RhAlLa₂O₆ in R-3, (10-14) facet; r2SCAN; surface energy γ 1.47 J m-2
PtCa₂SrBa in P4/mmm, neutral boron interstitial (Bᵢ), 30-atom supercell; rMS-RPBEl; electronic density of states near the Fermi level (within about 0.4 eV) 0.803 states/eV per atom
Pt₁₂CoMn₃ in P4/mmm; r2SCAN; atomic volume 14.8 Å³ per atom
TcNa₄O₅ in P-1; r2SCAN; hole effective mass at 5° from the b axis 29 mₑ
calcium orthostannate (010) on top of barium oxide (100); r²SCAN+rVV10 with HSE06 band edges; valence-band edge of Ca₂SnO₄ above that of BaO -1.32 eV; conduction-band edge of Ca₂SnO₄ above that of BaO -0.07 eV
corundum-structured gallium oxide (11−20)–rhodium (111) interface; r²SCAN+rVV10 with HSE06 band edges; n-type SBH 1.30 eV
double perovskite ReFeMn₂O₆; HSE06; largest unsigned sphere-projected magnetic moment among manganese sites 4.16 μ_B; largest unsigned sphere-projected magnetic moment among iron sites 3.46 μ_B; largest unsigned sphere-projected magnetic moment among rhenium sites 0.48 μ_B [experiment: ordered moment = 3.84 μB (for Mn, 1.5 K, neutron powder diffraction), ordered moment = 4.86 μB (for Fe, 1.5 K, neutron powder diffraction)]
NaSe in C2/m, with the lattice vectors of NaS; GLLB-SC; calculated minimum direct band gap 1.979 eV
RhCeAsN in P4/nmm; r2SCAN; average Bader volume per Ce atom 17.8 Å^3; average Bader volume per Rh atom 17.8 Å^3; average Bader volume per As atom 20.1 Å^3; average Bader volume per N atom 12.9 Å^3
β-As2Te3 in R-3m, no. 166, substitutional Br impurity at the As site, 1 in 14; r²SCAN+D3(BJ); energy of substitution 0.82 eV
Ga₃Cs in I-4m2; r²SCAN shifted to the HSE06 gap; calculated blueshift of the absorption onset from the bandgap 0.26 eV; threshold energy for direct absorption of 10 per micrometer 0.92 eV; 589 nm absorption coefficient due to k-conserving transitions 55 per μm; ideal solar cell efficiency for a 0.5 μm thick absorber with direct absorption only 11.3 %
VSe2 in P63/mmc; rev-vdW-DF2; crystal density 5.88 g/cm³; energy above the convex hull of competing phases -52 meV/atom; electronic density of states at the Fermi level N(E_F) 0.60 per eV per atom
SrYMgIn in P4mm; r2SCAN; interband part of Im ε(ω) at a photon energy of 0.5 eV 33; interband part of Im ε(ω) at a photon energy of 0.75 eV 35; interband part of Im ε(ω) at a photon energy of 1 eV 36; interband part of Im ε(ω) at a photon energy of 1.25 eV 25; interband part of Im ε(ω) at a photon energy of 1.5 eV 22; interband part of Im ε(ω) at a photon energy of 2 eV 15
C₃H₆BiN₉O in P2₁/c; r²SCAN+rVV10; bulk modulus B 20 GPa
Ta₂Sr₄O₉ in P6₃/m, electrons in the conduction band; r²SCAN+SOC; S (600 K, doping 1e+18 cm⁻³) -628 uV/K; S (600 K, doping 1e+19 cm⁻³) -431 uV/K; S (600 K, doping 1e+20 cm⁻³) -242 uV/K; S (600 K, doping 1e+21 cm⁻³) -93 uV/K
ScLu₃La₄O₁₂ in P-1; HSE06; mean Sc–neighbor distance (6 nearest neighbors) 2.134 angstrom